Calculated properties

Mn3 Pd5 (Cmmm); DFT (r2SCAN); mean atoms-in-molecules (AIM) basin volume for Mn 11.2 Å3; mean atoms-in-molecules (AIM) basin volume for Pd 17.0 Å3
Ca1 Li1 P1 (Pnma); DFT (r2SCAN); energy spacing of the two uppermost valence bands 0.02 eV
BaAu2P4 (Fddd), electrons; r²SCAN with spin–orbit coupling (remark: The undoped crystal's own electrons and holes change the coefficient by 10 μV/K or more up to 10¹⁹ per cm³ at 600 K and up to 10²⁰ at 900 K, and the second set's often at heavier doping and lower temperature too. Those values, of which some even have their sign reversed, hang on the gap, and on giving electrons and holes the same relaxation time. r2SCAN usually makes a gap too narrow. HSE06 gives these bands a gap of 0.74 eV); peak τ-scaled power factor σS²/τ at 300 K 15 ×10¹⁰ W/(m K² s); peak τ-scaled power factor σS²/τ at 600 K 39 ×10¹⁰ W/(m K² s); peak τ-scaled power factor σS²/τ at 900 K 57 ×10¹⁰ W/(m K² s)
Nd3AgSiS7 (P63); DFT (r2SCAN); closest Si–S contact distance 2.10 angstrom; closest Ag–S contact distance 2.44 angstrom; closest Nd–S contact distance 2.87 angstrom
Ti7Sn4 (C2/m); r²SCAN+D3(BJ); DOS near E_F (about ±0.4 eV) 0.940 states/eV per atom
rhombohedral Bi2Te3 (R-3m); r²SCAN+rVV10; electron effective mass m_n* (density of states) 0.19 m₀; N_c at 300 K 2.1e+18 per cm³; energy difference between the first and second conduction bands 0.27 eV; effective hole mass 0.26 m₀; hole density-of-states effective mass 0.30 m₀; effective DOS N_v (T = 300 K) 4.2e+18 per cm³ [lab value: hole mass 0.21 m_e (300 K)]
As1 Hg1 Pd5 (P4/mmm); DFT (r2SCAN); palladium 4d occupation number per atom 9.3; E_F-referenced center of mass of the occupied Pd 4d partial DOS -2.55 eV; mercury 5d occupation number per atom 9.9; E_F-referenced center of mass of the occupied Hg 5d partial DOS -7.21 eV; arsenic 4s occupation number per atom 1.6; E_F-referenced center of mass of the occupied As 4s partial DOS -12.19 eV
Au7 Ca2 Zn12 (P-3); DFT (r2SCAN); principal component of the electric field gradient at the calcium site -1.53 ×10²¹ V/m²; quadrupole asymmetry parameter for calcium 0.00; magnitude of the Ca quadrupole coupling constant 1.51 MHz; highest Ca NQR frequency 0.323 MHz
F11 Os2 Sr1 (I4/mcm); DFT (r2SCAN); size of the spin moment per osmium atom with spin-orbit interaction included 1.10 μ_B; net spin moment with SOC 4.79 μB per formula unit
TlAs2O6 (P-31m), electrons; HSE06 with spin–orbit coupling; Seebeck coefficient S at T = 600 K and doping concentration 1e+18 cm⁻³ -430 uV/K; Seebeck coefficient S at T = 600 K and doping concentration 1e+19 cm⁻³ -238 uV/K; Seebeck coefficient S at T = 600 K and doping concentration 1e+20 cm⁻³ -85 uV/K
Ag1 Cu1 Se4 Si1 Zn1 (I-4); DFT (PBEsol); B_0 67 GPa
As1 Cr1 Ge10 Ru12 (P3); DFT (r2SCAN); formation enthalpy -0.2 eV/atom
CuInTiTe3 (P21/m); r²SCAN+rVV10; computed band-gap energy 0.0 eV
F6 Fe1 Sc1 (Fm-3m); hybrid DFT (HSE06); computed band-gap energy 5.7 eV
Co1 Ir4 Si3 Y2 (P-4m2); DFT (r2SCAN); Y-4d N(E_F) per eV per Y atom 0.54; Co-3d N(E_F) per eV per Co atom 0.53; Ir-5d N(E_F) per eV per Ir atom 0.34; Si-3p N(E_F) per eV per Si atom 0.34
Fe1 La3 Mn1 S7 (P63); DFT (r2SCAN); Pugh's ratio B/G 2.07; longitudinal elastic wave velocity (v_l) 4.67 km/s; transverse sound velocity 2.53 km/s; Debye sound velocity v_D 2.83 km/s; Debye temperature θ_D 296 K; glass limit of κ_lat 0.67 W m⁻¹ K⁻¹
hexagonal CdS, Ti replacing Cd, x_Ti = 25%; WC; computed widest band gap in the vicinity of the Fermi level 1.527 eV; computed energy gap between occupied and unoccupied states 0.000 eV [lab value: undoped CdS (wurtzite, P63mc): band gap 2.42 eV (at Γ)]
Nb1 Se8 W3 (Imm2), Sb replacing W (site 1 of 2), 1/6 substitution; hybrid DFT (HSE06); DOS near E_F (about ±0.4 eV) 0.135 states/eV per atom
Bi3S5 (C2/m); r²SCAN+rVV10; formation enthalpy -0.4 eV/atom
As4 Mn3 Rh1 (P2/m); DFT (r2SCAN); site-projected magnetic moment of Rh 0.34 μ_B
As1 Ru1 Ti1 (Pnma); DFT (r2SCAN); absorption cross section per unit volume of a small sphere in water from 400 to 700 nm 12 μm²/μm³; absorption cross section per unit volume of a small sphere in water from 700 to 1350 nm 3.4 μm²/μm³
NaBaIF2 (P4mm); hybrid DFT (HSE06); computed smallest valence-to-conduction band separation at the same k-point 5.53 eV; computed band-gap energy (incl. SOC) 5.18 eV; computed minimum direct band gap with spin-orbit coupling 5.18 eV
ordered Sr0.5Ca0.5Ni (Amm2); DFT (r2SCAN); plasma frequency 3.09 eV; √⟨v_F²⟩ 3.99 ×10⁵ m/s; λ × ρ_0 21.9 ×10⁻¹⁶ Ω m²; ω_p,min 2.47 eV; maximum plasma frequency 3.68 eV; ρλ along the most favorable axis 13.8 ×10⁻¹⁶ Ω m²
Cu1 P2 Y1 (P4/nmm); DFT (r2SCAN) (remark: In frozen waves, with the same functional and other k-points, the mode nearest to the one at 170i cm⁻¹ lies at 191i, so that frequency is doubtful); B_0 111 GPa
Na3 Ni2 O6 Sn1 (P-1); r²SCAN+U; net spin moment with SOC 3.00 μB per formula unit
C7H7NO2S4 (P21/c); HSE06+D3; average volume per atom 12 Å^3/atom [lab value: volume 11.97 Å³/atom (100 K, diffraction)]
Ag1 Ga1 S4 Zn2, (100) thin film, approximately 11 Å in thickness, {110}-oriented in the parent tetragonal frame, tellurium in place of the outermost sulfur; hybrid DFT (HSE06); computed band-gap energy 1.9 eV
Ca2 Nb1 O6 Rh1(001) slab (P21/c), Ca2O2 termination above 2 O, from the bulk band edges; DFT (r2SCAN); surface ionization potential 3.4 eV
Hg1 Se1 (P3221), uniaxial ε_[1-100] = -2.25%, ε_⊥ = 0; DFT (PBEsol); lowest optical phonon frequency at Γ (imaginary shown as negative) 28.00 cm^-1
Hf1 Pd2 Sn1 (Pmmn); DFT (r2SCAN); magnitude of the Hf quadrupole coupling constant 575 MHz; highest Hf NQR frequency 122 MHz; principal component of the electric field gradient at the tin site -11.2 ×10²¹ V/m²; quadrupole asymmetry parameter for tin 0.04
Mg2 N2 Sr1 (P-3m1); DFT (r2SCAN); nitrogen 2p occupation number per atom 5.0; occupied N 2p band center relative to the valence band maximum -1.25 eV
Au1 O6 Pd1 Te1 (C2/c); DFT (r2SCAN); rms atomic displacement of palladium per Cartesian direction at 298 K 0.065 angstrom; rms atomic displacement of gold per Cartesian direction at 298 K 0.072 angstrom; rms atomic displacement of tellurium per Cartesian direction at 298 K 0.065 angstrom; rms atomic displacement of oxygen per Cartesian direction at 298 K 0.087 angstrom